Computed values

At the r²SCAN+rVV10 level, Sb4SiTe7 [P-3m1, #164] shows a DOS at EF with SOC of 0.006 per eV per atom.

According to r²SCAN with HSE06 band edges, zinc replacing magnesium (Zn_Mg) in beta-magnesium silicide (in the growth that favours it most) has a formation energy ΔEf with the Fermi level at the center of the bandgap of 0.46 eV.

At the r2SCAN meta-GGA level, Sc4Pd5Cu [P4/mmm, #123] shows a wavelength at the reflectance minimum of 390 nm and a minimum reflectance of the dip of 28 %.

At the MACE-MPA-0 (machine-learned potential) level, copper zinc silicon sulfide [Pmn21, #31] shows a cell volume per atom of 18.5 Å^3/atom. Measurements on Cu2ZnSiS4 (Pmn21) find a volume of 18.26 Å³/atom (296 K, diffraction).

According to r²SCAN+U+rVV10, AgMoBr6 [R-3, #148] has a μ_0M_s of 0.055 T and a spin polarization at EF of 100 %.

At the r2SCAN meta-GGA level, beta-molybdenum monoboride shows a Tc with μ* = 0.10 of 6.5 K and a Tc with μ* = 0.16 of 2.6 K.

According to r2SCAN meta-GGA, Na2Mn2OSe2 [I4/mmm] has an energy above the convex hull of 9 meV/atom, an atomisation energy per atom of 3.75 eV atom⁻¹ and a calculated density of 4.25 g/cm^3.

According to r2SCAN meta-GGA, Ta2Rh2GaSb [I-42d] (remark: without LO-TO splitting) has a highest-frequency Γ mode without LO–TO splitting of 244 cm⁻¹.

At the r²SCAN+SOC level, electrons in Li2MoO4 [R-3] (remark: The electrons are so heavy that they may hop rather than move in bands, which the calculation assumes) shows a Seebeck coefficient S at T = 600 K and doping concentration 1e+18 cm⁻³ of -871 μV K⁻¹, a Seebeck coefficient S at T = 600 K and doping concentration 1e+19 cm⁻³ of -672 μV K⁻¹, a Seebeck coefficient S at T = 600 K and doping concentration 1e+20 cm⁻³ of -474 μV K⁻¹ and a Seebeck coefficient S at T = 600 K and doping concentration 1e+21 cm⁻³ of -277 μV K⁻¹.

According to r2SCAN meta-GGA, HfTiMo2O10 [P-1] (+2.4% uniaxial strain along [001]) has a maximum first-shell bond length around hafnium of 2.128 Å and a strain averaged over the two transverse directions of -0.447 %.

According to r²SCAN+rVV10 with HSE06 band edges, BP(110) [F-43m] on top of CdSe(110) [F-43m] has a valence band discontinuity ΔEv (positive if higher in BP) of 0.53 eV and a conduction band discontinuity ΔEc (positive if higher in BP) of 1.09 eV.

At the r²SCAN+rVV10 with HSE06 band edges level, a Li(110) [Im-3m]/BeF2(10-10) [P3121] stack (remark: this method failed a lab check: a barrier's change between two metals on one substrate) shows an electron barrier height of 2.69 eV and a hole barrier height of 8.37 eV.